Calculated properties

formula & symmetry & case & experiment & method & V/N [Å^3/atom] \\
\hline
Zr$_{3}$RhIr$_{2}$Sn$_{3}$ & P$\bar{6}$2c & - & - & r²SCAN & 19.1 \\
wurtzite gallium(III) nitride & P6$_{3}$mc & under biaxial strain of -2.25% in the (0001) plane & unstrained GaN (P63mc): volume = 11.52 Å³/atom (diffraction) & Tersoff (force field) & 11.0 \\